DFT results

1. O8PbRb3Tl3 [R-3m]: r2SCAN meta-GGA energy above hull 1 meV/atom, cohesive energy 3.39 eV/atom, density 7.51 g/cm³, formation energy with spin-orbit coupling -1.087 eV/atom
2. cubic Laves phase EuPt2, (100) slab, terminated by a half-occupied layer of Eu over 2 Pt: r2SCAN meta-GGA work function 3.25 eV
3. distrontium iridium tetroxide (Sr2IrO4) [I4/mmm]: r2SCAN+SOC net moment 0.08 μB/atom; vs expt.: Sr2IrO4 (K2NiF4 type): saturation moment per atom = 0.02 μB (in a saturating field, weak ferromagnetism of canted antiferromagnet, isothermal magnetisation)
4. AgAl3Cu3 [R3m]: PET-MAD-S 1.6 (machine-learned potential) (remark: without LO-TO splitting) top optical phonon 334 cm-1
5. C28H16N2 [C2/c], at 3 GPa: rVV10 volume 8.7 Å³/atom; vs expt.: C28H16N2 (C2/c) at ambient pressure: volume = 10.38 Å³/atom (190 K, diffraction)
6. CuGa2La [R-3m], on the lattice of LaAuGa2: HSE06 hybrid DFT lowest optical phonon at the zone centre (negative if imaginary) 85.08 cm⁻¹
7. In0.5Al0.5As0.8125P0.1875/InP, pseudomorphic on InP(001): HSE06 with spin–orbit coupling electron barrier from the first layer into the second -0.293 eV, hole barrier from the first layer into the second 0.136 eV, calculated first layer's gap 1.54 eV, calculated second layer's gap 1.38 eV
8. VP(10-10) [P63/mmc] on top of BAs(100) [F-43m], coincidence cell 2: r2SCAN+rVV10 with HSE06 band edges (remark: this method failed a lab check: a barrier's change between two metals on one substrate) electron barrier 1.48 eV, hole barrier 0.276 eV
9. MoS3TaTe [P3m1]: r2SCAN+D3(BJ) (remark: doubtful: two programs disagree under rVV10) density of states within about 0.2 eV of the Fermi level 0.256 states/eV per atom
10. Cu(111) [Fm-3m] grown on CuCrO2(1-102) [R-3m]: r2SCAN+rVV10 (remark: this method failed a lab check: work of separation) work of separation 1.48 J/m²
11. AlH12O12SbZn2 [P-3]: r2SCAN+rVV10 mean Bader charge (Zn) 1.40 e, mean Bader charge (Al) 2.59 e, mean Bader charge (Sb) 3.14 e, mean Bader charge (O) -1.34 e, mean Bader charge (H) 0.62 e
12. Hf4Ir3Mo [I4/mmm]: r2SCAN meta-GGA bulk modulus 212 GPa
13. potassium hexafluororuthenate(V) (KRuF6) [R-3]: AM05 (remark: doubtful: it relaxed to a cell whose proportions differ from the given one's by over 8%) net moment 0.38 μB/atom
14. CsWOBr4 [C2]: r2SCAN+U+rVV10 electrons per atom (filled shells, Br 4p) 5.4, band centre from the valence band top (filled shells, Br 4p) -1.92 eV
15. C10H11CdNO8 [P-1]: r2SCAN+rVV10 distance to the next valence band 0.26 eV
16. AgCaLaSe3 [P21/m]: r2SCAN+rVV10 field gradient Vzz (La) -2.21 ×10²¹ V/m², field gradient's asymmetry (La) 0.11, quadrupole coupling size (La) 11.0 MHz, highest NQR line (La) 2.35 MHz
17. TaW4 [R-3m]: EAM (force field) volume 16.2 Å³/atom
18. amorphous silicon strontium magnesium oxynitride (Si0.79Sr0.16Mg0.05O0.648N0.761): r2SCAN+rVV10 (remark: a learned potential made the glass) Cahill-Pohl minimum thermal conductivity at 300 K 1.2 W/(m K), Cahill-Pohl minimum thermal conductivity at high temperature 1.5 W/(m K), longitudinal speed of sound 7.12 km/s, transverse speed of sound 4.14 km/s
19. HgSSeZn [R3m], at 300 K: r2SCAN+rVV10 lattice thermal conductivity (a) 2.1 W/(m K), lattice thermal conductivity (b) 2.1 W/(m K), lattice thermal conductivity (c) 0.94 W/(m K)
20. CsCu2I3 [Cmcm], on the r2SCAN+rVV10 structure: PBE0 calculated least direct gap 3.92 eV
21. Hf2PdSb [P21/m]: r2SCAN meta-GGA states at Fermi level with spin-orbit coupling 0.55 per eV per atom
22. Hf2SbSe2 [R-3m]: r2SCAN+rVV10 (remark: metallic, and in good metals electrons carry most of the heat) bulk over shear modulus 1.78, longitudinal sound speed 2.99 km/s, transverse sound speed 1.70 km/s, mean sound speed 1.89 km/s, Debye temperature 192 K, minimum lattice thermal conductivity 0.42 W/(m K)
23. cesium tungstate (Cs2WO4) [Pnma]: r2SCAN meta-GGA volume 23.5 Å³/atom
24. Hf9SeW4 [P63/mmc]: r2SCAN meta-GGA elastic constant (C11) 201 GPa, elastic constant (C12) 99.7 GPa, elastic constant (C13) 106 GPa, elastic constant (C33) 253 GPa, elastic constant (C44) 80.7 GPa
25. Cu2TiTe3 [C2/m], Sb on Te's site, site 4i at 0.25 0 0.21, in the growth that favours it most: r2SCAN with HSE06 band edges formation energy with Fermi level at valence band top (charge 0) 0.51 eV, formation energy with Fermi level at valence band top (charge -1) 0.52 eV
26. AsBi3Ca6 [P21/c]: r2SCAN with spin–orbit coupling valence spin splitting 0.00 meV, valence spin splitting coefficient α 0.00 eV Å, conduction spin splitting 0.00 meV, conduction spin splitting coefficient α 0.00 eV Å
27. rhombohedral lithium niobate [R3c]: HSE06 hybrid DFT electronic permittivity 4.57, refractive index 2.14, birefringence 0.062, reflectance below the gap 0.132, electronic polarisability 6.87 Å³ per formula unit; vs expt.: electronic permittivity = 4.5 (single crystal, at 1060 nm, square of refractive index at 1.06 um), refractive index = 2.2 (average index), size of the birefringence = 0.086 (single crystal, at 633 nm)
28. B24C4MgMn [Imm2], temperature: 300: r2SCAN meta-GGA share of the heat-carrying phonons' scattering that is by four-phonon collisions at 300 K by the Boltzmann equation in r2SCAN 5.5 %, free path beyond which half of the heat is carried at 300 K by the Boltzmann equation in r2SCAN 36.6 nm
29. Bi4SeTe5 [C2/m]: r2SCAN+rVV10 elastic constant (C46) -7.8 GPa
30. BrCl2IMn2 [R3m]: r2SCAN+U+rVV10 bulk modulus 23 GPa
31. Fe2GeRh5 [Pbam]: r2SCAN meta-GGA nearest neighbours (Rh–Ge) 2.47 Å, nearest neighbours (Fe–Rh) 2.56 Å
32. NbAs2(20-1) [C2/m] grown on MoB(001) [I41/amd]: r2SCAN+rVV10 work of separation 2.37 J/m², shortest distance across 2.12 Å, contact potential 0.36 eV